DFT results

When orthorhombic BaCaZnSb2 (space group No. 36) is calculated with r²SCAN+rVV10, the bulk modulus is 41 GPa. We ran r2SCAN on orthorhombic CsAuO2 (space group No. 63) and found that its electron density-of-states effective mass is 5.9 mₑ, its 300 K effective density of conduction-band states NC is 3.6e+20 per cm³, its E_CB2 − E_CB1 is 0.00 eV, its hole effective mass mp* is 2.3 mₑ, its mdh* is 5.9 mₑ and its effective density of states in the valence band at 300 K is 3.6e+20 per cm³. We ran r²SCAN+U on orthorhombic NiPt3O6 (space group No. 65) and found that its B/G ratio is 2.96, its longitudinal acoustic velocity is 5.41 km/s, its transverse speed of sound is 2.61 km/s, its Debye velocity is 2.93 km/s, its ΘD is 391 K and its minimum phonon thermal conductivity is 1.2 W/(m K). We ran r²SCAN+rVV10 shifted to the HSE06 gap on Rb2SrCeS4 (space group P2/m) and found that its RI (long-wavelength limit) is 2.14, its ε∞ is 4.58, its index of refraction n for 589 nm light is 2.32, its optical anisotropy Δn in the long-wavelength limit is 0.180, its birefringence Δn at 589 nm is 0.280 and its direct absorption onset at α = 1 μm⁻¹ is 2.48 eV. We ran r2SCAN on monoclinic TaV2N (space group No. 12) and found that its average Bader charge of Ta is 0.47 e, its average Bader charge of V is 0.66 e and its average Bader charge of N is -1.79 e. We ran r²SCAN+U on monoclinic Na5CoO2(CO3) (space group No. 3) and found that its electron density-of-states effective mass is 2.4 mₑ, its 300 K effective density of conduction-band states NC is 9.5e+19 per cm³, its ΔE to next CB (same spin) is 0.21 eV, its hole effective mass mp* is 19 mₑ, its mdh* is 14 mₑ and its effective density of states in the valence band at 300 K is 1.2e+21 per cm³. When Mo2Ru5 (space group R-3m) is calculated with PET-OMAD-S (machine-learned potential), the volume per atom is 13.9 Å^3/atom. We ran PET-OMAD-S (machine-learned potential) on monoclinic NiP2 (space group C2/c) (remark: without LO-TO splitting) and found that its maximum zone-center phonon frequency (no LO-TO splitting) is 471 cm^-1. When Zr5Zn2C3 (space group R-3m) is calculated with r2SCAN, the bulk modulus is 126 GPa. We ran r2SCAN on orthorhombic CaPd6In6 (space group No. 71) and found that its 3d-projected local density of states at the Fermi level per eV per calcium atom is 0.43, its 4d-projected local density of states at the Fermi level per eV per palladium atom is 0.45, its 5s-projected local density of states at the Fermi level per eV per indium atom is 0.073 and its 5p-projected local density of states at the Fermi level per eV per indium atom is 0.61. We ran r2SCAN on trigonal La6Al2SiS14 (space group No. 143) and found that its position of the strongest infrared absorption band is 261 cm^-1, its intensity of the strongest IR band is 1859 km/mol, its total intensity of the IR-active modes is 12572 km/mol and its highest LO frequency of the IR-active modes is 554 cm^-1. When Se on S's site in 2H-MoS2 (space group P63/mmc) (in the growth that favours it most) is calculated with r²SCAN+rVV10 with HSE06 band edges, the E_form at the VBM (q = 0) is 0.01 eV. When orthorhombic ScMgZrIn (space group No. 47) is calculated with r2SCAN, the average Bader charge of Sc is 1.18 e, the average Bader charge of Mg is 1.14 e, the average Bader charge of Zr is -0.21 e and the average Bader charge of In is -2.12 e. We ran r²SCAN+rVV10 on orthorhombic HgH (space group No. 70) and found that its Vzz at the H nucleus is 3.20 ×10²¹ V/m², its EFG asymmetry (H) is 0.00, its absolute value of the nuclear quadrupole coupling constant of hydrogen is 0.221 MHz and its highest NQR transition frequency for H is 0.166 MHz. We ran r2SCAN on hexagonal Ti3SnN2 (space group No. 194) and found that its elongation of the equilibrium crystal habit is 1.21, its equilibrium morphology flatness is 1, its area fraction of the dominant facet family in the Wulff shape is 59.7 %, its weighted surface energy γ̄ (Wulff shape) is 1.36 J/m2, its formation energy E_f of 5 nm NPs is -1.264 eV/atom and its particle sphericity from the Wulff construction is 0.93. When Sr2HoRuO6 (space group P21/c) is calculated with r2SCAN, the maximum sphere-projected spin moment ms without 4f moments is 1.60 μB, the mean spin-splitting energy over the uppermost 1 eV of the occupied bands is 0.014 eV, the average spin splitting in the lowest 1 eV of unoccupied states is 0.008 eV and the energy difference E_non-AM − EAM between the most stable non-altermagnetic and altermagnetic orders is -0.7 meV per magnetic atom. When tetragonal HgSnAs2 (space group No. 122) is calculated with r²SCAN+rVV10, the average Bader charge of Hg is 0.13 e, the average Bader charge of Sn is 0.82 e and the average Bader charge of As is -0.47 e. When hexagonal RbAs4O6F (space group No. 191) is calculated with r²SCAN+rVV10, the energy offset between the first and second valence bands is 0.03 eV. When stibiocolumbite (NbSbO4) is calculated with GW (G₀W₀@r²SCAN), the theoretical bandgap energy is 4.15 eV. In experiments on NbSbO4 (Pna21), the band gap is 3.1 eV (powder, diffuse reflectance). When monoclinic NbCoRu (space group No. 12) is calculated with r2SCAN, the 4d-projected electron count per Nb site in the occupied bands is 4.2, the EF-referenced center of mass of the occupied Nb 4d partial DOS is -2.96 eV, the 3d-projected electron count per Co site in the occupied bands is 7.7, the EF-referenced center of mass of the occupied Co 3d partial DOS is -2.27 eV, the 4d-projected electron count per Ru site in the occupied bands is 7.3 and the EF-referenced center of mass of the occupied Ru 4d partial DOS is -2.89 eV. We ran r²SCAN+rVV10 with HSE06 band edges on zinc-blende BN(110) grown on trigonal AgScSe2(10-12) and found that its valence band lineup (film measured from the substrate) is -2.74 eV and its conduction band lineup (film measured from the substrate) is 1.70 eV. When trigonal Sr3Sc2IrO9 (space group No. 164) is calculated with HSE06, the theoretical bandgap energy is 1.64 eV. We ran r²SCAN+rVV10 on monoclinic Y2Ag2TeSe3 (space group No. 8) and found that its Vzz at the Ag nucleus is 5.14 ×10²¹ V/m², its EFG asymmetry (Ag) is 0.15, its Vzz at the Te nucleus is -10.0 ×10²¹ V/m² and its EFG asymmetry (Te) is 0.96. We ran r²SCAN+rVV10 on C28H32Br2CuN8O2 (space group P-1) and found that its volume per atom is 9.7 Å^3/atom. We ran r²SCAN+rVV10 on rhombohedral HgCd3Cl8 (space group No. 166) and found that its E above hull is 8 meV/atom, its cohesive energy is 2.54 eV/atom, its mass density is 4.57 g/cm³ and its SOC-corrected formation energy is -1.270 eV/atom. We ran HSE06 on tetragonal La2InSn (space group No. 123) and found that its lowest optical-branch frequency at the BZ center (negative for an imaginary mode) is 70.06 cm^-1. When trigonal GdMnSbO6 (space group No. 149) is calculated with r²SCAN+U, the absolute value of the nuclear quadrupole coupling constant of manganese is 2.80 MHz, the highest NQR transition frequency for Mn is 0.838 MHz, the Vzz at the Sb nucleus is 4.33 ×10²¹ V/m², the EFG asymmetry (Sb) is 0.01, the absolute value of the nuclear quadrupole coupling constant of antimony is 56.9 MHz and the highest NQR transition frequency for Sb is 17.1 MHz. We ran r2SCAN on cubic La3Fe4Ga4 (space group No. 217) and found that its Vzz at the La nucleus is -19.0 ×10²¹ V/m², its EFG asymmetry (La) is 0.11, its absolute value of the nuclear quadrupole coupling constant of lanthanum is 94.8 MHz, its highest NQR transition frequency for La is 20.3 MHz, its Vzz at the Fe nucleus is -4.40 ×10²¹ V/m² and its EFG asymmetry (Fe) is 0.63. We ran r²SCAN with HSE06 band edges on Sb on Ge's site in Cu2CdGeSe4 (space group Pmn21) and found that its number of unpaired electrons per defect of charge +1 is 0.00 and its number of unpaired electrons per defect of charge 0 is 1. We ran r2SCAN on Ba6Ti5OS15 (space group C2221) and found that its average electron effective mass is 1.30 mₑ. When tetragonal Nb4VMn5 (space group No. 123) is calculated with r2SCAN, the formation energy from the elements is 0.00 eV/atom. We ran r2SCAN on tetragonal SiS2 (space group I-42d) and found that its rigidity modulus is 21.9 GPa, its E is 52.8 GPa, its negative ratio of transverse to axial strain is 0.21, its mass density is 2.28 g/cm³, its bulk modulus of elasticity is 28.4 GPa and its Ranganathan–Ostoja-Starzewski anisotropy index is 2.3. Experimentally, SiS2 (orthorhombic, Ibam) has a density of 2.04 g/cm³.